Sn (110) [I4₁/amd]/PdAs₂ (110) [Pa3̄] interface
functional: r2SCAN+rVV10
work of separation: 1.53 J/m²
shortest distance across: 2.67 Å
contact potential: -0.260 eV

LaNiCu₂ [Cmcm]
functional: r2SCAN
permittivity at 633 nm (ε1): 0.42
permittivity at 633 nm (ε2): 17

Ti₂VAg [P4/mmm]
functional: r2SCAN
site moments (Ti): -0.21 μB
site moments (V): 1.43 μB

LaMgPtZn₂ [Imm2]
functional: r2SCAN
states at the Fermi level per eV per atom of its element (La 5d): 0.99
states at the Fermi level per eV per atom of its element (La 4f): 0.12
states at the Fermi level per eV per atom of its element (Pt 5d): 0.19
states at the Fermi level per eV per atom of its element (Zn 3d): 0.008

C₆H₁₆Cl₄N₂Pb [P2₁/c]
functional: r2SCAN+rVV10
computed band gap: 3.4 eV

RbDyO₂ [R3̄m], (112̄0) facet, 3.5 Å thin film
functional: PBEsol
largest spin moment on one atom: 4.770 μB

YCo2Cu [R-3m]
functional: PBEsol
energy of formation: -0.2 eV per atom

D022 VNi₃, uniaxially strained by -0.8% along [001]
functional: r2SCAN-L
volume: 11 Å³ per atom
experiment: unstrained VNi3 (I4/mmm): volume 11.14 Å³/atom (diffraction)

Mg4Pd2Ag3 [P-3m1]
functional: r2SCAN
colour CIELAB (L*): 91
colour CIELAB (a*): 2
colour CIELAB (b*): 30
colour CIELAB (C*): 30

MgHfZn₄ [P6/mmm]
functional: PBEsol
elastic constant C33: 129.8 GPa
elastic constant C44: 33.13 GPa
Drude plasma energy (mean over directions): 5.515 eV
Drude plasma energy (in the basal plane): 5.356 eV
Drude plasma energy (along c): 5.822 eV
resistivity times mean free path, ρλ (mean over directions): 13.23 10⁻¹⁶ Ω m²

amorphous 26.6In₂O₃·34.2SnO₂·22.8GeO₂·16.5SiO₂
functional: r2SCAN+rVV10
remark: a learned potential made the glass
Cahill-Pohl minimum thermal conductivity at 300 K: 0.93 W/(m K)
Cahill-Pohl minimum thermal conductivity at high temperature: 1.0 W/(m K)
longitudinal speed of sound: 5.07 km/s
transverse speed of sound: 2.56 km/s

Au₂(SeO₃)₂(SeO₄) [Cmc2₁], Se-site Si
functional: r2SCAN+rVV10, against HSE06's band edges
defect's donor level, below the conduction-band bottom: 1.83 eV
defect's acceptor level, above the valence-band top: 2.35 eV
defect's deepest level, from the nearer band edge: 0.84 eV
peak of the defect's emission: 1.59 eV
defect's classical barrier to capture: 2.61 eV

ScZr₃P₂ [I4mm]
functional: LDA
computed band gap: 0.0 eV

NaBaPuCl6 [P-31c]
functional: r2SCAN+rVV10
energy of formation: -2.5 eV per atom

La₂Zn₅Ga₃ [Ibam]
functional: r2SCAN
interband ε2 (3 eV): 16
interband ε2 (5 eV): 8.1

VCuZn₆ [P4/mmm]
functional: r2SCAN
quadrupole coupling size (Cu): 3.33 MHz
highest NQR line (Cu): 1.68 MHz

HfZrB₄ [P6/mmm], 1/1 SL
functional: optB88-vdW
elastic constant C33: 436.8 GPa
elastic constant C44: 249.1 GPa
Poisson's ratio (Hill average): 0.141
longitudinal speed of sound in a polycrystal: 8.045 km/s
transverse speed of sound in a polycrystal: 5.201 km/s
elastic Debye temperature: 785.0 K

Nb0.75Mn0.25Rh [P4/mmm], random alloy
functional: r2SCAN
mean nearest neighbour distances (Nb–Nb): 2.87 Å
mean nearest neighbour distances (Nb–Mn): 2.90 Å
mean nearest neighbour distances (Nb–Rh): 2.77 Å
mean nearest neighbour distances (Mn–Mn): 2.91 Å
mean nearest neighbour distances (Mn–Rh): 2.71 Å

Ca₂NiRh₃Ge₄ [P4̄m2]
functional: r2SCAN
states at the Fermi level per eV per atom of its element (Ca 3d): 0.40
states at the Fermi level per eV per atom of its element (Ni 3d): 0.58
states at the Fermi level per eV per atom of its element (Rh 4d): 0.63
states at the Fermi level per eV per atom of its element (Ge 4s): 0.050
states at the Fermi level per eV per atom of its element (Ge 4p): 0.48

CaY₂Cu [P4/mmm]
functional: r2SCAN
elastic constant (C11): 83.9 GPa
elastic constant (C12): 21.0 GPa
elastic constant (C13): 25.0 GPa
elastic constant (C33): 67.2 GPa
elastic constant (C44): 22.4 GPa
elastic constant (C66): 15.8 GPa

Ra₂YMoO₆ [Fm3̄m]
functional: HSE06
computed band gap: 0.0 eV

La2RuAuN [P4/mmm]
functional: HSE06
computed band gap with spin-orbit coupling: 0.00 eV

Ca₃Ta₂O₈ [R3̄m]
functional: r2SCAN
mean electron mass: 0.46 electron masses

SbSe [Imm2], free carriers (electrons)
functional: r2SCAN + spin-orbit coupling
remark: The undoped crystal's own electrons and holes change the coefficient by 10 μV/K or more up to 10¹⁹ per cm³ at 300 K, up to 10²⁰ at 600 K and up to 10²⁰ at 900 K, and the second set's often at heavier doping and lower temperature too. Those values, of which some even have their sign reversed, hang on the overlap, and on giving electrons and holes the same relaxation time. r2SCAN can close a real gap. HSE06 gives these bands a gap of 0.02 eV
Seebeck coefficient at 900 K (doping 1e+18 per cm³): -20 μV/K
Seebeck coefficient at 900 K (doping 1e+19 per cm³): -29 μV/K
Seebeck coefficient at 900 K (doping 1e+20 per cm³): -105 μV/K
Seebeck coefficient at 900 K (doping 1e+21 per cm³): -88 μV/K

Zr₂BiS [R3m]
functional: r2SCAN
mean Bader charge (Zr): 1.47 e
mean Bader charge (Bi): -1.13 e
mean Bader charge (S): -1.81 e

Ba₂MnTeO₆ [Fm3̄m], temp. 600 K
functional: r2SCAN+U
frequency below which heat is carried in 100 nm grains (50%): 80 cm-1
frequency below which heat is carried in 100 nm grains (90%): 233 cm-1

niobium arsenide [I4₁md]
functional: LDA
lowest optical phonon at the zone centre (negative if imaginary): 152.0 cm⁻¹

BiTa₃S₆ [P6̄2m], temperature: 300
functional: r2SCAN
share of the heat-carrying phonons' scattering that is by four-phonon collisions at 300 K by the Boltzmann equation in r2SCAN: 11.5 %
free path beyond which half of the heat is carried at 300 K by the Boltzmann equation in r2SCAN: 34.2 nm

MnVS₃ [P2₁/m]
functional: r2SCAN
volume: 18 Å³ per atom

LiAgInF6 [P42nm]
functional: r2SCAN
electron density of states mass: 15 m_e
effective density of conduction states at 300 K: 1.4e+21 per cm³
distance to the next conduction band of its spin: 0.00 eV
hole density of states mass: 31 m_e
effective density of valence states at 300 K: 4.3e+21 per cm³
distance to the next valence band of its spin: 0.00 eV

MnNi4 [Immm]
functional: r2SCAN
elastic constant (C11): 311 GPa
elastic constant (C12): 174 GPa
elastic constant (C13): 72.2 GPa
elastic constant (C22): 253 GPa
elastic constant (C23): 156 GPa
elastic constant (C33): 329 GPa

Pt₅Ni [Cmmm]
functional: rMS-RPBEl
density of states within about 0.2 eV of the Fermi level: 1.321 states/eV per atom
spin polarisation near the Fermi level: -29.49 %
largest spin moment on one atom: 1.032 μB